Simulation summary

K3Sc2US6 (C2/m, no. 12) / r²SCAN / magnetic moment 0.0 μB per atom
AgB4O6F (C2, no. 5) / r²SCAN / rigidity modulus 19.5 GPa / E 50.3 GPa / Poisson's ratio 0.29 / volumetric mass density 3.19 g/cm3 / bulk modulus 26.8 GPa / universal elastic anisotropy (AU) 14
L12 MnPt3, +2% equibiaxial strain in (111) / HSE12s / magnetic moment 1.4 μB per atom; vs measured: unstrained MnPt3 (Pm-3m): saturation moment per atom 1.01 μB
Ba3ZnNb2O9 (P-3m1, no. 164) / r²SCAN / E_form -3.0 eV/atom
Li2SnI6 (P-31m, no. 162) / r²SCAN+rVV10 / E_above_hull 7 meV atom⁻¹ / cohesive energy per atom 2.54 eV/atom / volumetric mass density 4.77 g/cm3 / spin-orbit-corrected formation energy per atom -0.817 eV/atom
CaGa2Al4 (P42/mnm) / r²SCAN / interband part of Im ε(ω) at a photon energy of 3 eV 16 / interband part of Im ε(ω) at a photon energy of 5 eV 4.5
Zr3ZnAl (Cmcm, no. 63) / r²SCAN / ε1 at 633 nm 4.2 / ε″(633 nm) 30
SrZr(PO4)2 (C2/m, no. 12) / r²SCAN / atomic volume 14 Å^3/atom
GeNb2O6 (Cc, no. 9), Ga_Ge, under the most favorable growth conditions for the defect / r²SCAN with HSE06 band edges / formation energy (charge +1, Fermi level at VBM) -0.09 eV / formation energy (charge 0, Fermi level at VBM) 1.48 eV / formation energy (charge -1, Fermi level at VBM) 3.27 eV
Mn3Mo (Immm, no. 71), -0.8% equibiaxial strain in (001) / PBEsol / lowest ω_opt(Γ) (< 0 if imaginary) 144.8 1/cm
calcio-olivine (Ca2SiO4), F_O, 4c lattice site at (0.04, 0.25, 0.7) in reduced coordinates / HSE06 / ε(1+/1−) − Ev 4.52 eV / Ec − ε(1+/1−) 1.43 eV
Co2Pd3Zn4 (P-3m1, no. 164) / r²SCAN+DMFT at 600 K with a fixed double counting, paramagnetic / paramagnetic DMFT band gap 0.0 eV
CaBiFeTiO6 (R3, no. 146) / r²SCAN+U (remark: without LO-TO splitting) / maximum zone-center phonon frequency (no LO-TO splitting) 739 1/cm
SrAg6F8 (R-3, no. 148), electron carriers / r²SCAN with spin–orbit coupling (remark: The undoped crystal's own electrons and holes change the coefficient by 10 μV/K or more up to 10¹⁸ per cm³ at 900 K, and the second set's often at heavier doping and lower temperature too. Those values hang on the gap, and on giving electrons and holes the same relaxation time. r2SCAN usually makes a gap too narrow. HSE06 gives these bands a gap of 2.39 eV) / Seebeck coefficient S at T = 300 K and doping concentration 1e+18 cm⁻³ -432 μV/K / Seebeck coefficient S at T = 300 K and doping concentration 1e+19 cm⁻³ -239 μV/K / Seebeck coefficient S at T = 300 K and doping concentration 1e+20 cm⁻³ -84 μV/K
V7Ge (I4/mmm), (001) surface, ending in 2 V over 2 V and 2 V and, on the other side, ending in VGe over 2 V / r²SCAN / average surface energy of the two slab faces 1.97 J m-2 / mean tensile surface stress τ (in-plane average) 1.7 N/m
Sr2BiIrO6 (R-3, no. 148) / HSE06 / highest Ir on-site moment magnitude within atom-centered spheres 0.94 Bohr magnetons